Simulation summary

LDA run on PdAs₆P [Pm-3m, cubic] finished: density = 6.88 g/cm³, states at Fermi level = 0.46 per eV per atom
PET-OMat-S (machine-learned potential) run on Ta2Ag [P-3m1], on the lattice of Mo2Ag finished: lowest optical phonon at the zone centre (negative if imaginary) = 12.19 cm⁻¹
rev-vdW-DF2 run on BSb [Fmm2, orthorhombic], nanosheet, 1 layer finished: cleavage energy = 0.3 J/m2
r2SCAN run on TaCo₂Al [P4/mmm, tetragonal] finished: formation energy = -0.3 eV/atom
PBEsol run on TiAu₂Al [Fm-3m, cubic] (remark: without LO-TO splitting) finished: highest zone-center phonon frequency = 226 cm-1
PBE+D3(BJ) run on ScB₇N₈ [Cm, monoclinic] (remark: doubtful) finished: hole mass (harmonic mean over directions) = 1.507 m_e
PBE run on CaBrCl [P2/m, monoclinic] finished: formation energy = -2.3 eV/atom
r2SCAN run on TaTiC₂ [P4/mmm, tetragonal], 1 + 1 superlattice finished: resistivity from phonons at 300 K (in the basal plane) = 15.61 μΩ cm, resistivity from phonons at 300 K (along c) = 14.65 μΩ cm, electron-phonon coupling constant λ = 0.528, electrons' mean free path at 300 K = 6.429 nm
r2SCAN run on MgNiTe [F-43m, cubic] finished: density = 6.29 g/cm³, energy above competing phases = 217 meV/atom, cohesive energy = 3.37 eV/atom, states at Fermi level = 0.01 per eV per atom
r²SCAN+rVV10 run on LaMnSb₂ [P4/nmm, tetragonal] finished: density = 6.89 g/cm³, energy above competing phases = 16 meV/atom, cohesive energy = 4.18 eV/atom, states at Fermi level = 0.24 per eV per atom
r2SCAN run on Zr₂VB₆ [R-3m, rhombohedral] (remark: doubtful: it includes the strain energy of another functional's geometry) finished: energy of mixing from ZrB2 and VB2 in the P6/mmm structure = 89.12 meV/atom
PET-MAD-S 1.6 (machine-learned potential) run on Al₄P₃As [R3m, rhombohedral] finished: lowest optical phonon at the zone centre (negative if imaginary) = 71.10 cm⁻¹
WC run on Fe3Pt2Ni3 [P4mm] finished: theoretical band gap = 0.0 eV
r²SCAN+rVV10 run on K₂HgF₄ [I4/mmm, tetragonal] finished: density = 4.41 g/cm³, energy above competing phases = 66 meV/atom, cohesive energy = 3.25 eV/atom
PBEsol run on PbMo2O6 [P4/mmm], wavelength: 633, thickness: 10 finished: contrast of the reflectance between polarisations at 633 nm = 41 points, redness a* less yellowness b* = 29
r²SCAN+rVV10 run on RbAlSi [P6₃/mmc, hexagonal] finished: bulk modulus = 36 GPa
anisotropic Eliashberg theory in r²SCAN run on Zr₆OsPb₂ [P-62m, hexagonal] finished: superconducting temperature by anisotropic Eliashberg theory in r2SCAN = 8.2 K
HSE06@PBE run on chalcopyrite MgSiN2 [I-42d] finished: theoretical band gap = 4.8 eV; vs observed: MgSiN2 (wurtzite-type superstructure, orthorhombic, Pna21): band gap = 5.6 eV (powder, X-ray absorption and emission spectroscopy)
r²SCAN+U+rVV10 run on Rb₄Mg₂FeCl₁₁ [Amm2, orthorhombic] finished: largest atomic moment = 3.89 μB, magnetisation = 0.00 T, lead of parallel spins over the best other order = -174 meV per magnetic atom
HSE06 run on HoTaO4 [C2/c] finished: formation energy = -3.4 eV/atom
HSE06 run on RbIn(OH)₄ [C2, monoclinic] finished: theoretical band gap = 5.1 eV
r2SCAN run on Na₄SrSI₄ [P4₂/m, tetragonal] finished: volume = 32 Å³/atom
r²SCAN+rVV10 run on TlAlF4 [P4/mmm] finished: bulk modulus = 74 GPa
r2SCAN run on HgGa2GeP4 [I-4] finished: density = 5.24 g/cm³, cohesive energy = 3.18 eV/atom
r2SCAN run on Mg₂P₂Se₆ [R-3, rhombohedral] finished: electrons' least distance to the next band, among the states near their edge = 0.07 eV, holes' least distance to the next band, among the states near their edge = 0.25 eV, mean hole mass within the layers in r2SCAN = 0.69 mₑ
PBEsol run on Ru₂RhAl₃ [P-3m1, trigonal] finished: bulk modulus = 218 GPa
PBEsol run on wurtzite GaN finished: lattice constant a = 3.183 Å, lattice constant c = 5.185 Å, density = 6.113 g/cm³, mean distance to the nearest neighbour = 1.946 Å, shortest distance from N to its first shell of neighbours = 1.946 Å, longest distance from N to its first shell of neighbours = 1.953 Å; vs observed: a = 3.189, c = 5.186 Å (hexagonal), density = 6.15 g/cm³ (wurtzite)
r²SCAN+rVV10, averaged at 300 K run on CsSn₂I₄Br [I4/mcm, tetragonal] finished: mean hole mass = 1.63 mₑ
r²SCAN+rVV10 run on Li₃Br₃(ClO₂)₂ [C2, monoclinic] finished: static dielectric constant = 6
PBE run on MgZnSe₂ [R-3m, rhombohedral], -1% biaxial strain in the (0001) plane finished: energy relative to the unstrained cell = 1.874 meV/atom, mean in-plane stress, positive in tension = -1.427 GPa
r2SCAN run on CuIr₃SiS₇ [P6₃, hexagonal] finished: formation energy = -0.3 eV/atom
PBEsol run on InAlP2 [P-4m2], -1.2% uniaxial strain along [100] finished: lattice constant c = 5.701 Å, density = 3.738 g/cm³, mean distance to the nearest neighbour = 2.414 Å, shortest distance from In to its first shell of neighbours = 2.521 Å, longest distance from In to its first shell of neighbours = 2.526 Å, mean transverse strain = 0.335 %